Calculated properties

rev-vdW-DF2 gives MnSn2O2Cl2 (C2/m) (spins parallel) a largest on-site spin moment of 4.376 μB. r2SCAN+DMFT at 600 K with no U on the anions predicts that Mg3Ti4N7 (R3) (double counting: following, bands: r2scan, kelvin: 600, wavelength: 5000) has an energy gap of the paramagnetic phase in the DMFT optical-response calculation of 0.0 eV, a reflectivity at 5000 nm (DMFT) of 89 %, an optical absorption coefficient α at λ = 5000 nm (DMFT) of 26.8 per μm, a conductivity spectral weight from 0 to 0.5 eV in DMFT, normalised to its band-theory value of 93 %, a DMFT solar absorptance of a flat surface of 70 % and a visible light transmittance of a 10 nm metal film (DMFT) of 62 %. r2SCAN+U and HSE06 predicts that GaCrSbO6 (P42nm) (remark: signs depend on the cell's orientation) has a piezoelectric matrix element d15 (strain-charge form) of 2.9 pC/N, a piezoelectric matrix element d31 (strain-charge form) of 0.2 pC/N and a piezoelectric matrix element d33 (strain-charge form) of -0.2 pC/N. DFT (r2SCAN) gives Ta5Pd2 (I4/mmm) (+2.4% biaxial strain in the (001) plane, other dimensions held) a softest optical mode frequency at q = 0 (negative if unstable) of 61.15 cm^-1. DFT (PBEsol) gives Pb2BiTaO6 (C2/m) (-1% biaxial strain in the (100) plane) a volume of 14.7 A^3/atom. r2SCAN+rVV10 predicts that La4Te3S (Cmmm) has a lightness (L*) of 49, a CIELAB a* of 8, a CIE b* of -3 and a CIELAB chroma C* of 8. r2SCAN+rVV10 predicts that LiSbBr6 (C2/m) has a DOS effective mass m_d* of the conduction band of 0.39 mₑ, a 300 K effective density of conduction-band states N_C of 6.1e+18 cm⁻³, an energy difference between the first and second conduction bands of 4.78 eV, a m_h of 3.9 mₑ, a hole density-of-states effective mass of 6.4 mₑ and a hole effective density of states (Nv) at room temperature of 4e+20 cm⁻³. DFT (r2SCAN) predicts that Mg2Rh3Te (P-3m1) has a Fermi-level DOS projected onto Rh 4d orbitals (per eV per Rh atom) of 0.73, a Fermi-level DOS projected onto Te 5s orbitals (per eV per Te atom) of 0.095 and a Fermi-level DOS projected onto Te 5p orbitals (per eV per Te atom) of 0.39. PBEsol+DMFT predicts that Co4GeSi (P4/mmm) (on the lattice of Pt4GeSi) has a max. long-lived d moment (PM state) of 0.811 μB, a largest instantaneous d-electron local moment of 1.603 μB and a quasiparticle mass renormalization of 2.658. DFT (r2SCAN) predicts that CaPd2Zn3 (P6/mmm) has a bulk modulus B_0 of 97 GPa. rev-vdW-DF2 predicts that Cd2Hg3Te5 (R3m) (remark: doubtful: it includes the strain energy of another functional's geometry) has a formation energy of -0.20 eV atom⁻¹. hybrid DFT (HSE06) predicts that a Ga_i^{0} center in La2Pt3NiGa4 (P-4m2) (30-atom cell, from the pure elements) (remark: doubtful: it includes the strain energy of another functional's geometry) has a formation energy of 0.65 eV. DFT (r2SCAN) gives HfSi2O6 (C2/c) a stiffness matrix element C44 of 47.2 GPa, a stiffness matrix element C55 of 54.5 GPa, a stiffness matrix element C66 of 93.5 GPa, a stiffness matrix element C15 of 2.9 GPa, a stiffness matrix element C25 of -5.3 GPa and a stiffness matrix element C35 of -15.8 GPa. DFT (r2SCAN) gives Nb7Ge (Pm-3) a total magnetic moment per atom of 0.00 μ_B/atom. DFT (r2SCAN) gives Zr3Ni2RhAl3 (P-62m) a nearest-neighbour Rh–Al distance of 2.52 Å, a nearest-neighbour Ni–Al distance of 2.60 Å and a nearest-neighbour Zr–Ni distance of 2.74 Å. DFT (r2SCAN) predicts that SrCrIn5 (P4/mmm) has a Sr local moment of -0.04 μB and a Cr local moment of 3.63 μB. r2SCAN+U gives Sr3Mn2VO9 (P2/c) a formation energy of -2.69 eV atom⁻¹. DFT (r2SCAN) gives CoNiRh (Imm2) a free-carrier plasma frequency of 6.03 eV, a Fermi-surface rms average of v_F of 4.14 ×10⁵ m/s, an interconnect figure of merit ρλ of 7.25 ×10⁻¹⁶ Ω m², an ω_p,min of 5.50 eV, a maximum plasma energy ħω_p of 6.76 eV and a ρ_0λ along the best axis of 5.49 ×10⁻¹⁶ Ω m². DFT (r2SCAN) predicts that Zr3RuCu2 (P-3m1) has a worst-axis resistivity scaling figure of merit ρ_0 × λ of 13.9 ×10⁻¹⁶ Ω m². hybrid DFT (HSE06) predicts that lautite (CuAsS) has a volume of 19.6 A^3/atom. Measurements on CuAsS (Pnma) find a volume of 19.35 Å³/atom (298 K, diffraction). r2SCAN+rVV10 gives the interface between AgMg (110) and AlN (10−10) (wurtzite structure) (remark: this method failed its lab check) a separation work of 1.77 J/m², a W_ad (capped at 2γ_metal) of 1.77 J/m² and an angle of contact of 51 degrees. DFT (PBEsol) predicts that Y2NiZnSi2 (Pmm2) (remark: without LO-TO splitting) has a highest optical phonon frequency at Γ of 377 cm^-1. r2SCAN+rVV10 gives Pd4Se (001)/NbP (001) a d_min (film–substrate) of 2.45 Å. r2SCAN+U predicts that CrTiVO6 (P42nm) has an electron effective mass in the ab plane of 2.1 mₑ and a c-axis electron effective mass of 1.5 mₑ. r2SCAN+U gives Na2MnP2O7 (P-1) a site-averaged Mn spin moment (incl. induced contributions) of 5 μB. HSE06 with r2SCAN's spin-orbit shift predicts that monolayer PtSeTe stacked on monolayer PtSSe has a computed E_g(PtSSe) of 2.111 eV and a computed E_g(PtSeTe) of 1.131 eV. r2SCAN+rVV10 gives Ba3GeTe4 (Pmn21) a volume of 41.0 A^3/atom. DFT (r2SCAN) predicts that the Y3RuPd2(101) surface (P4/mmm) (outermost layer YPd, subsurface YRu) has a shift of the outer Pd atoms toward the vacuum, relative to the slab midplane of -0.22 Å and a shift of the outer Y atoms toward the vacuum, relative to the slab midplane of -0.12 Å. DFT (r2SCAN) predicts that a Rh_La center in La2O3 glass (mean over sites, Fermi level at the valence band's top, against fcc Rh and double hcp La) (remark: the same calculation in HSE06 failed its lab check; a learned potential made the glass) has a formation energy of the +1 charge state of 6.44 eV, a formation energy of the 0 charge state of 7.46 eV, a formation energy of the -1 charge state of 9.13 eV and a formation energy of the -2 charge state of 11.39 eV. DFT (r2SCAN) gives AgPtF5 (C2/c) a 4d orbital population per Ag atom (occupied states) of 9.9, a barycentre of the filled part of the Ag 4d band referenced to the valence band edge E_v of -0.66 eV, a 5d orbital population per Pt atom (occupied states) of 7.4, a barycentre of the filled part of the Pt 5d band referenced to the valence band edge E_v of -4.36 eV, a 2p orbital population per F atom (occupied states) of 5.5 and a barycentre of the filled part of the F 2p band referenced to the valence band edge E_v of -4.68 eV. DFT (r2SCAN) predicts that Y2Cu3AuGa4 (P-4m2) has a bulk modulus B_0 of 106 GPa. DFT (r2SCAN) gives Ti4InN (Cmcm) a nearest-neighbour Ti–N distance of 2.03 Å and a nearest-neighbour Ti–In distance of 2.91 Å.